Computed values

- triclinic RuP4: OFR2 mean atomic volume 16 A^3/atom; vs observed: volume 15.44 Å³/atom (diffraction)
- Ta3Sr2KO10 (P4/mmm, No. 123): HSE calculated direct band gap 3.91 eV, calculated Eg^SOC 3.55 eV, calculated Eg^dir (with SOC) 3.84 eV
- Ga3CuAs2Se2 (P-4m2, No. 115): r²SCAN+SOC (remark: The undoped crystal's own electrons and holes change the coefficient by 10 μV/K or more up to 10¹⁹ per cm³ at 600 K and up to 10²⁰ at 900 K, and the second set's often at heavier doping and lower temperature too. Those values, of which some even have their sign reversed, hang on the gap, and on giving electrons and holes the same relaxation time. r2SCAN usually makes a gap too narrow. HSE06 gives these bands a gap of 0.91 eV) S (undoped, 300 K) -360 uV/K, S (undoped, 600 K) -179 uV/K, S (undoped, 900 K) -145 uV/K
- YMg5 (P-62m): r²SCAN mean atomic volume 24 A^3/atom
- zinc blende Si0.5Ge0.5, +3.6% uniaxial strain along [001], other dimensions held: DFT-LDA lowest optical-branch frequency at the BZ center (negative for an imaginary mode) 396.0 cm-1
- LaCsSiO4 (P21/m, No. 11): r²SCAN avg. Bader charge (Cs) 0.88 e, avg. Bader charge (La) 2.19 e, avg. Bader charge (Si) 3.28 e, avg. Bader charge (O) -1.59 e
- Y6Bi3Sb2Se (C2/m), 121Sb Mössbauer spectrum: r²SCAN+rVV10 antimony isomer shift referenced to InSb 1.58 mm/s, Sb quadrupole coupling constant -0.72 mm/s, zz component of the Sb electric-field-gradient tensor in its principal axis system 1.64 ×10²¹ V/m², electric field gradient asymmetry η at the antimony nucleus 0.71
- Ti3Hf2C4 (C2/m, No. 12): r²SCAN incompressibility 202 GPa
- MoRu4Al3 (P4/mmm): r²SCAN resistivity × MFP, worst axis 21.2 ×10⁻¹⁶ Ω m²
- V3Sr2O8 (C2/m, No. 12): r²SCAN+U C11 183 GPa, C12 66.8 GPa, C13 83.6 GPa, C22 164 GPa, C23 111 GPa, C33 211 GPa
- TiMnF6 (Fm-3m, No. 225), +1% uniaxial strain along [111]: GGA-PBEsol lowest optical-branch frequency at the BZ center (negative for an imaginary mode) -26.49 cm-1
- LaMn4Sn6 (I-42m): r²SCAN modulus of elasticity in shear 32.0 GPa, Young's modulus (Y) 77.8 GPa, Poisson ratio 0.22, ρ_calc 7.22 g/cc, bulk modulus of elasticity 45.4 GPa, elastic anisotropy (universal index) 0.25